Calculated properties

| compound | symmetry | case | functional | mean atomic volume [Å³ per atom] | experiment |
|---|---|---|---|---|---|
| Bi₃O₄Br | P4/mmm | - | r²SCAN | 18 | Bi3O4Br (Pnna): volume = 19.23 Å³/atom (diffraction) |
| NiLaBC | P4/nmm | - | r²SCAN | 14 | - |
| BiScIrO6 | P42nm | - | r²SCAN+rVV10 | 12 | - |
| Co₅Fe₁₂Ce₂ | R3̄m | - | r²SCAN | 14 | - |
| Ge₂N₂O | Cmc2₁ | +0.75% [100] uniaxial strain | PBEsol | 14 | unstrained Ge2N2O (Cmc21): volume = 13.68 Å³/atom (diffraction) |
| Al₃Ga₄SbAs₆ | R3m | - | MACE-MPA-0 (machine-learned potential) | 24 | - |
| ZnNi₃Hf₄ | P4/mmm | - | r²SCAN+rVV10 | 16 | - |
| AlAgRuMo₅ | Pmm2 | - | r²SCAN | 15 | - |
| AgPtPd₂Ba₆ | R3 | - | r²SCAN | 41 | - |
| AlGaP₂ | R3m | at 1.5 gigapascals | WC | 20 | - |
| Al₂GaInN₄ | P4̄2m | (110) biaxial strain, ε = +0.8% | r²SCAN | 12 | - |
| Ga₂Br₂Cl | P1̄ | - | r²SCAN+rVV10 | 28 | - |